| Crystal | Symmetry | Case | experimental value | Theory | Calculated band gap [eV] |
|---|---|---|---|---|---|
| CsCO2N4 | P-1 | - | - | hybrid DFT (HSE06) | 2.68 |
| 4H-metallic silver | P6₃/mmc, #194 | at 5 gigapascals | Ag (phase not stated) at ambient pressure: band gap = 0 eV (a metal, no gap) | SCC-DFTB (tight binding) | 0.00 |
| w-BN | P63mc | - | BN (hexagonal, P63/mmc): band gap = 6.4 eV (approximate) | mBJ | 6.69 |
| Ga₃AlN₄ | Cm, #8 | - | Ga3AlN4 (alloy, P63mc): band gap = 3.95 eV (film, 106 nm, 300 K, spectroscopic ellipsometry) | HSE06@PBE | 3.74 |
| Zr₂Ni | I4/mcm, #140 | uniaxial strain ε = +2.4% along [100] | unstrained Zr2Ni (I4/mcm): band gap = 0 eV (a metal, no gap) | DFT (r2SCAN) | 0.00 |
| ScNi2Ga | Fm-3m | - | - | SCAN | 0.00 |
| LaGeTaO₆ | P312, #149 | - | - | DD-r2SCANH with spin-orbit coupling | 6.16 |
| L12 Zr₃Al | - | (111)-oriented surface, t_film = 7.6 Å | bulk Zr3Al (Pm-3m): band gap = 0 eV (a metal, no gap) | DFT-PBEsol | 0.00 |
| AgAsO3 | C2/m | - | - | DFT (r2SCAN) | 0.79 |
| barium tetrathiophosphate | P-3m1, #164 | - | - | hybrid DFT (HSE06) | 2.99 |
| Cs2PbF6 | P-3m1 | - | - | hybrid DFT (HSE06) | 5.81 |
| Mg3SbN | P63/mmc | - | Mg3SbN (Pm-3m): smallest direct gap = 1.3 eV (film, 295 K, optical absorption onset) | hybrid DFT (HSE06) | 0.00 |
| TaVN | P3m1, #156 | - | - | DFT-PBEsol | 0.00 |
| Mn₄PbSb₃ | Cmcm, #63 | - | - | DFT (r2SCAN) | 0.00 |
| strontium thiocyanate | C2/m, #12 | - | - | TASK | 4.64 |
| TaOBr₂ | Pmmn, #59 | - | - | r2SCAN+rVV10 | 1.13 |